{"formula": "orthorhombic Co2N", "sg": "Pnnm, #58", "xc": "r2SCAN meta-GGA", "per cent change in a-axis length for a unit-cell volume change of 1 per cent": 0.36, "axial strain εb (%) at a volume strain of 1%": 0.30, "% change in c per 1% change in cell volume": 0.34}
{"formula": "orthorhombic ordered CsI0.25Br0.75", "sg": "Cmmm, #65", "xc": "r2SCAN+rVV10", "mh* along c [m_0]": 1.8, "effective mass of holes in the a direction [m_0]": 8.6, "mh* along b [m_0]": 36}
{"formula": "orthorhombic GeS", "sg": "Pnma, #62", "xc": "HSE06 hybrid DFT", "calculated smallest direct gap [eV]": 1.76, "experiment": "smallest direct gap = 1.59 eV (single crystal, 295 K, photoreflectance)"}
{"formula": "CeRhIn5", "sg": "P4/mmm", "xc": "r2SCAN meta-GGA", "net magnetic moment μ [μ_B/atom]": 0.00}